DFT results

At the TM level, VCu2NaS4 (P-42m, no. 111) (uniaxial strain ε = +1.2% along [110]) shows a computed lowest direct bandgap of 1.192 eV. At the HSE12 level, the InSc2N3 (100) surface (Pmmn, no. 59) (d_slab = 9.6 Å) shows a computed lowest direct bandgap of 1.257 eV. At the SOGGA11-X level, Sb2O3 (P6_3mc, no. 186) (4 GPa) shows a computed lowest direct bandgap of 3.166 eV. In experiments on Sb2O3 (orthorhombic, Pccn) at ambient pressure, the optical gap is 3.3 eV. According to revPBE0, SnHf2S4Se2 (P-3m1, no. 164) has a computed lowest direct bandgap of 2.437 eV. At the HSE06 level, stannite SnHgCu2S4 ((001) in-plane biaxial strain of -0.75%) shows a computed lowest direct bandgap of 0.859 eV, a strain energy of 0.678 meV atom⁻¹ and an average in-plane stress (tensile positive) of -0.621 GPa. Measurements on unstrained SnHgCu2S4 (I-42m) find an optical gap of 0.9 eV (at an unstated temperature). At the DD-r²SCANH level, I-WCu2S4 shows a computed lowest direct bandgap of 2.947 eV. At the HSE06 level, the (010) surface of RbCl2F (Cm) (11.5 Å film) shows a computed lowest direct bandgap of 4.375 eV. At the HSE06 level, CdAg2I4 (P-42m, no. 111) shows a computed lowest direct bandgap of 2.824 eV. According to HSE12s, ordered GaTe0.5Se0.5 (P-3m1, no. 164) (4 GPa) has a computed lowest direct bandgap of 1.141 eV. In experiments on GaTe0.5Se0.5 (alloy, monoclinic, C2/m), the band gap is 1.8 eV (nanostructure, photoluminescence). According to r²SCAN50, 2H-AlP ((0001) in-plane biaxial strain of -0.8%) has a computed lowest direct bandgap of 5.739 eV. Measurements on unstrained AlP (F-43m) find a smallest direct gap of 3.6 eV (298 K, at zone centre). At the r2SCAN level, ordered FeSbSe0.75S0.25 (P1, no. 1) shows a computed lowest direct bandgap of 0.783 eV. At the HSE06 level, BaSe3 (Cmcm) shows a computed lowest direct bandgap of 1.159 eV. In the lab, BaSe3 (P-421m) shows a smallest direct gap of 1.7 eV (powder, optical absorption edge). At the RS-DDH+SOC level, CsTaOBrCl3 (P1) shows a computed lowest direct bandgap of 4.440 eV. According to RS-DDH, KH (P6_3/mmc, no. 194) has a computed lowest direct bandgap of 6.071 eV. At the PBEsol level, the Ag2KSbSe4 (100) surface (I-42m, no. 121) (d_slab = 7.0 Å) (remark: doubtful: the cells may differ in a second way, such as a distortion that only some of them made, so their differences needn't come from the stated change) shows a computed lowest direct bandgap of 0.710 eV. At the PBEsol level, Al2GaPAs2 (P3m1, no. 156) (1 GPa) shows a computed lowest direct bandgap of 1.403 eV. At the HSE12 level, K2ZrO3 (Cmmm) shows a computed lowest direct bandgap of 4.433 eV. At the revM11 level, AgRbCsAs (P2_1/m, no. 11) shows a computed lowest direct bandgap of 5.623 eV. At the RS-DDH level, O (C2/m) (at 4.5 GPa) shows a computed lowest direct bandgap of 2.078 eV. At the HSE06 level, Cd4SbAsI2 (I-4, no. 82) shows a computed lowest direct bandgap of 1.441 eV. According to r²SCANh, ilmenite-type VCuO3 (R-3, no. 148) ([0001] axis strained by +4.5%, remaining dimensions unchanged) has a computed lowest direct bandgap of 1.378 eV. According to HSE06, SrCsCO3F (P-6m2, no. 187) has a computed lowest direct bandgap of 6.003 eV. According to r²SCAN+D3(BJ), C3H5N9 (P-1, no. 2) (3 GPa) has a computed lowest direct bandgap of 3.383 eV. According to r2SCAN, the (110) surface of BaGaTaO5 (C2/c) (10.7 Å film) has a computed lowest direct bandgap of 4.257 eV.